Compound, Symmetry, System, Method, Result, expt.
tetragonal Sc4MgIr5, "P4/mmm, tetragonal", -, DFT (r2SCAN), interband ε2 (3 eV) 7.3; interband ε2 (5 eV) 17, -
full-Heusler YPd2Bi, -, -, DFT (r2SCAN), colour CIELAB (L*) 78; colour CIELAB (a*) 7; colour CIELAB (b*) 20; colour CIELAB (C*) 21, -
monoclinic Ca3Nd2UN6, "C2/m, monoclinic", -, DFT (r2SCAN), mean Bader basin volume (Ca) 12.7 Å³; mean Bader basin volume (Nd) 17.3 Å³; mean Bader basin volume (U) 15.3 Å³; mean Bader basin volume (N) 16.8 Å³, -
tetragonal Ag3Zn12Ga, "P4/mmm, tetragonal", -, DFT (r2SCAN), interband ε2 (3 eV) 6.8; interband ε2 (5 eV) 2.0, -
Al2InGaAsSb3, Amm2, -, AM05, lowest optical phonon at the zone centre (negative if imaginary) 30.80 cm⁻¹, -
monoclinic tantalum pentoxide, "C2/m, monoclinic", -, DFT (PBEsol), volume 17.9 Å³/atom, Ta2O5 (Pmmm): volume 12.73 Å³/atom (diffraction)
tetragonal CdZnSi2P4, "I-4, tetragonal", "Fe_{Zn}, in the growth that favours it most", r2SCAN with HSE06 band edges, formation energy with Fermi level at valence band top (charge +2) 1.03 eV; formation energy with Fermi level at valence band top (charge +1) 0.34 eV; formation energy with Fermi level at valence band top (charge 0) 0.77 eV; formation energy with Fermi level at valence band top (charge -1) 2.22 eV; formation energy with Fermi level at valence band top (charge -2) 4.95 eV, -
tetragonal In2GaAl2Sb5, "I-4m2, tetragonal", -, DFT (r2SCAN), density 5.068 g/cm³; mean distance to the nearest neighbour 2.710 Å; lattice constant a 4.466 Å; lattice constant c 31.62 Å; mean distance from the Sb site to its 4 nearest neighbours 2.737 Å, -
rhombohedral Tl3Bi3ZrTe8, "R-3m, rhombohedral", -, r2SCAN+rVV10, energy above hull 29 meV/atom; cohesive energy 3.17 eV/atom; density 7.27 g/cm³; formation energy with spin-orbit coupling -0.387 eV/atom, -
Y2RuCo3, R-3m, -, HISS, density of states within about 0.2 eV of the Fermi level 0.232 states/eV per atom; spin polarisation near the Fermi level 64.50 %; largest spin moment on one atom 1.859 μB, -
hexagonal scandium monotelluride, "P63/mmc, hexagonal", -, DFT (r2SCAN), phonon energy below which half of the resistivity at 77 K lies 12 meV, -
Ta2Pb, I4/mmm, -, r2SCAN+SOC, density of states within about 0.2 eV of the Fermi level 0.372 states/eV per atom; mean Fermi velocity 4.837 10⁵ m/s, -
orthorhombic LiCuZrSeS2, "Cmcm, orthorhombic", -, hybrid DFT (HSE06), calculated band gap 0.92 eV, -
rhombohedral Ag3Ti3S8, "R-3m, rhombohedral", -, DFT (r2SCAN), interband ε2 (0.5 eV) 15; interband ε2 (0.75 eV) 9.2; interband ε2 (1 eV) 11; interband ε2 (1.25 eV) 13; interband ε2 (1.5 eV) 13; interband ε2 (2 eV) 9.4, -
monoclinic C10H14N2O6, "C2, monoclinic", -, r2SCAN+rVV10, "electrons per atom (filled shells, N 2p) 3.2; band centre from the valence band top (filled shells, N 2p) -5.60 eV", -
monoclinic CsCr3Te5, "C2/m, monoclinic", -, r2SCAN+rVV10, volume 28.7 Å³/atom, -